Simulation summary

Na4Pu3AsS8 in R-3m; HSE; computed energy band gap 2.09 eV
bcc silver; GW (G0W0@PBE); computed energy band gap 0.00 eV [observed: Ag (Fm-3m): band gap 0 eV (a metal, no gap)]